According to r²SCAN with HSE06 band edges, a praseodymium atom occupying a silver lattice site in AGGS in No. 82 (remark: 4f levels left out) has a charge-state transition level (+2/0) referenced to the VBM of 1.53 eV, a charge-state transition level (+2/0) under the CBM of 1.55 eV, a charge-state transition level (0/-2) referenced to the VBM of 2.51 eV and a charge-state transition level (0/-2) under the CBM of 0.56 eV.
At the DFT (r2SCAN) level, Li4Zn(NH2)6 in No. 20 shows a mean vibrational wavenumber of the Li sublattice of 404 cm⁻¹, a mean vibrational wavenumber of the Zn sublattice of 163 cm⁻¹, a mean vibrational wavenumber of the N sublattice of 468 cm⁻¹ and a mean vibrational wavenumber of the H sublattice of 1616 cm⁻¹.
At the DFT (r2SCAN) level, AlBN2 in R3m (+2% biaxial strain in the (0001) plane) shows a volume per atom of 8.5 A^3/atom.
At the DFT (r2SCAN) level, LiYHfS4 in No. 74 shows a cohesive energy per atom with spin-orbit coupling (SOC) of 5.33 eV per atom.
According to r²SCAN+rVV10, InSn2Te4 in No. 122 has an unscreened free-carrier plasma energy ħω_p of 2.54 eV, a smallest principal value of unscreened ħω_p of 2.28 eV, a lowest plasmon energy of 14.58 eV, an αs (opaque sample) of 57 %, a daylight transmission at 10 nm thickness of 35 % and a width of the photon-energy range with hyperbolic dispersion of 0.00 eV.
At the DFT (r2SCAN) level, TmBi2O4Br in No. 123 (at 600 K) shows a median group velocity of heat-carrying phonons along the direction of highest thermal conductivity of 2.0 km/s and a median lifetime of the phonons responsible for heat conduction along the easiest heat-flow direction of 6.6 ps.
At the r²SCAN with HSE06's shift level, Ga22Sb6Te72 glass (remark: a learned potential made the glass; this method failed a lab check: Tauc gap, between like materials) shows a computed Tauc gap of 0.828 eV.
According to r²SCAN with spin–orbit coupling, Al2GeTe in No. 122 has an undoped electrical conductivity over relaxation time along the a axis at 600 K of 5.3e-05 ×10¹⁸ per Ω m s, an undoped electrical conductivity over relaxation time along the a axis at 900 K of 0.0057 ×10¹⁸ per Ω m s, an undoped conductivity σ along lattice vector c divided by scattering time τ at 600 K of 3.6e-05 ×10¹⁸ per Ω m s and an undoped conductivity σ along lattice vector c divided by scattering time τ at 900 K of 0.0038 ×10¹⁸ per Ω m s.
According to DFT (r2SCAN), Ca4RuO6 in No. 167 (at 300 K) has a phonon thermal conductivity (κph) of 5.1 W/(m·K), a kL (no isotope scattering) of 5.1 W/(m·K), a κph with boundary scattering for 100 nm grains of 3.9 W/(m·K), a phononic thermal diffusivity of 1.9 mm²/s, a constant-volume volumetric heat capacity ρc_v of 2.65 MJ/(m³ K) and a Cv-weighted anharmonic phonon linewidth as % of frequency of 2.1.
According to perturbation theory (r²SCAN), schafarzikite-type MgSb2O4 (temperature: 900, bands: hse06, carriers: holes, doping: 19) has an ε∞ used in AMSET of 4.2.
According to r²SCAN with spin–orbit coupling, BiZrO4 in No. 2 (remark: The undoped crystal's own electrons and holes change the coefficient by 10 μV/K or more up to 10¹⁸ per cm³ at 900 K, and the second set's often at heavier doping and lower temperature too. Those values hang on the gap, and on giving electrons and holes the same relaxation time. r2SCAN usually makes a gap too narrow. HSE06 gives these bands a gap of 2.26 eV) has an intrinsic carrier concentration at 900 K of 5.1e+16 cm⁻³.
According to PET-OMat-S (machine-learned potential), MoAlB4 in No. 191 (-0.8% uniaxial strain along [1-100]) has an E(ε) − E(0) of 0.912 meV atom⁻¹ and a uniaxial tensile stress (negative in compression) of -4.396 GPa.
At the r²SCAN+rVV10 level, the (0001) surface of La5Sb3Br in P63/mcm (ending in La3Sb3 over La2Br) shows a vacuum work function of 3.02 eV.
According to DFT (r2SCAN), BaAuAl2 in R3m has a density of states at the Fermi level of 0.59 per eV per atom.
At the r²SCAN with spin–orbit coupling level, holes in RbLiZn2O3 in P42/mnm shows a Seebeck coefficient S at room temperature and doping concentration 1e+18 cm⁻³ of 705 μV/K, a Seebeck coefficient S at room temperature and doping concentration 1e+19 cm⁻³ of 507 μV/K, a Seebeck coefficient S at room temperature and doping concentration 1e+20 cm⁻³ of 310 μV/K and a Seebeck coefficient S at room temperature and doping concentration 1e+21 cm⁻³ of 125 μV/K.
According to DFT (r2SCAN), Ti2Fe2Ir2InGa in No. 115 has a ρλ product along the least favorable axis of 26.7 ×10⁻¹⁶ Ω m².
According to DFT (PBEsol), CsRbNa4Cu2S4 in No. 65 has a computed band gap of 1.91 eV.
At the r²SCAN+rVV10 level, HgCd2Te3 in No. 36 shows a root-mean-square displacement of Hg along one axis at 0 K of 0.049 angstrom, a root-mean-square displacement of Cd along one axis at 0 K of 0.050 angstrom and a root-mean-square displacement of Te along one axis at 0 K of 0.043 angstrom.
According to MACE-MPA-0 (machine-learned potential), KGe2H3O5 in No. 1 (remark: without LO-TO splitting) has a maximum zone-center phonon frequency (no LO-TO splitting) of 3635 cm⁻¹.
At the r²SCAN with spin–orbit coupling level, La2GeI2 in No. 164 (remark: The undoped crystal's own electrons and holes change the coefficient by 10 μV/K or more up to 10¹⁹ per cm³ at 600 K and up to 10²⁰ at 900 K, and the second set's often at heavier doping and lower temperature too. Those values, of which some even have their sign reversed, hang on the gap, and on giving electrons and holes the same relaxation time. r2SCAN usually makes a gap too narrow. HSE06 gives these bands a gap of 0.55 eV) shows a σ/τ at zero doping and T = 300 K of 0.00036 ×10¹⁸ per Ω m s, a σ/τ at zero doping and T = 600 K of 0.15 ×10¹⁸ per Ω m s and a σ/τ at zero doping and T = 900 K of 1.3 ×10¹⁸ per Ω m s.
At the hybrid DFT (HSE06) level, Cu2InO4 in No. 88 shows a computed Eg (direct) of 1.83 eV.
At the DFT (r2SCAN) level, BaCoGe3 in I4mm shows a magnetic moment per atom of 0.00 μB/atom.
According to r²SCAN+rVV10, Sn6PoSe5 in C2/m has a mean Sn Bader volume of 24.3 Å^3, a mean Po Bader volume of 37.5 Å^3 and a mean Se Bader volume of 30.4 Å^3.
At the DFT (r2SCAN) level, Ru2HfIn in No. 225 shows a reflectance dip wavelength of 490 nm and a reflectance at the dip of 34 %.
At the r²SCAN+D3(BJ)-ATM level, SnPt3Te8 in No. 12 shows a volume per atom of 26.8 A^3/atom.
According to r²SCAN+rVV10, BaAu3As3 in No. 223 has an interband ε2 at 0.5 eV of 22, an interband ε2 at 0.75 eV of 16, an interband ε2 at 1 eV of 11, an interband ε2 at 1.25 eV of 12, an interband ε2 at 1.5 eV of 21 and an interband ε2 at 2 eV of 25.
According to vdW-DF-cx, As2SSe2 in R-3m (+3% biaxial strain in the (0001) plane) has a lowest q = 0 optical phonon frequency ν_opt (minus sign if imaginary) of 37.74 cm⁻¹.
According to PET-OMAD-S (machine-learned potential), Hf4Nb4Mo in I4/mmm (+1.2% uniaxial strain along [100]) has an E(ε) − E(0) of 0.649 meV atom⁻¹ and a uniaxial tensile stress (negative in compression) of 0.977 GPa.
At the DFT (r2SCAN) level, Ca6Mg7 in No. 166 shows an orbital-resolved DOS at EF for Ca 3d (eV⁻¹ per Ca atom) of 0.80.
According to DFT (r2SCAN), BiSc2RuO8 in No. 65 has a Bi 6s orbital occupancy per atom of 1.1, an occupied Bi 6s band center relative to the valence band maximum of -9.14 eV, a Bi 6p orbital occupancy per atom of 1.1, an occupied Bi 6p band center relative to the valence band maximum of -4.75 eV, a Sc 3d orbital occupancy per atom of 1.1 and an occupied Sc 3d band center relative to the valence band maximum of -3.33 eV.
At the DFT (r2SCAN) level, hafnium orthosilicate in No. 216 shows a rigidity modulus of 23 GPa and a Young's modulus (Y) of 65 GPa. As measured, HfSiO4 (I41/amd) has a Young's modulus of 297 GPa (powder, nanoindentation).
At the DFT (r2SCAN) level, KAgSeO4 in P31c shows a distance to the convex hull of 32 meV atom⁻¹, an atomisation energy per atom of 3.53 eV per atom and a crystal density of 3.87 g cm⁻³.